At the r²SCAN level, PdSi2 (space group No. 225) shows a mean atomic volume of 16.0 Å³/atom.
According to r²SCAN+rVV10, Tl4SiS4 (space group Cc) has a mean atomic volume of 27.0 Å³/atom.
At the r²SCAN+rVV10 level, CsZr12Ge12Sb8Te4 (space group Fmmm) shows a mean atomic volume of 24.8 Å³/atom.
According to r²SCAN+rVV10, Ir5Ni (space group No. 123) has a mean atomic volume of 13.5 Å³/atom.
According to PET-OMat-S (machine-learned potential), Ti12AlCd3P2 (space group No. 174) has a mean atomic volume of 17.3 Å³/atom.
At the SevenNet-0 (machine-learned potential) level, Ag2SnAs2 (space group P-3m1) shows a mean atomic volume of 22.6 Å³/atom.
According to r²SCAN+rVV10, BeSc2Te4 (space group No. 62) has a mean atomic volume of 28.2 Å³/atom.
According to SevenNet-l3i5 (machine-learned potential), Fe2Co3Sb4 (space group No. 8) has a mean atomic volume of 16.8 Å³/atom.
At the r²SCAN level, CoIrGe4 (space group P4/mmm) shows a mean atomic volume of 15.9 Å³/atom.
At the GGA-PBEsol level, TaWRu4In2 (space group No. 166) (superlattice with a 1 + 1 repeat) shows a mean atomic volume of 15.5 Å³/atom.
At the r²SCAN level, Ca2US4 (space group No. 55) shows a mean atomic volume of 24.5 Å³/atom.
According to HSE, Ni2AuCuIn8 (space group No. 89) has a mean atomic volume of 19.8 Å³/atom.
According to PET-OMAD-S (machine-learned potential), HfPdSi (space group Pnma) has a mean atomic volume of 15.8 Å³/atom. Experiment gives HfPdSi (Pnma) a volume of 16.05 Å³/atom (diffraction).
According to r²SCAN+rVV10, EuAl2Cl8 (space group No. 13) has a mean atomic volume of 26.9 Å³/atom.
According to PET-OMAD-S (machine-learned potential), ordered MgSe0.5S0.5 (space group No. 156) (superlattice with a 1 + 1 repeat) has a mean atomic volume of 24.3 Å³/atom.
At the r²SCAN level, Li3Tm3ZrS8 (space group No. 166) shows a mean atomic volume of 20.8 Å³/atom.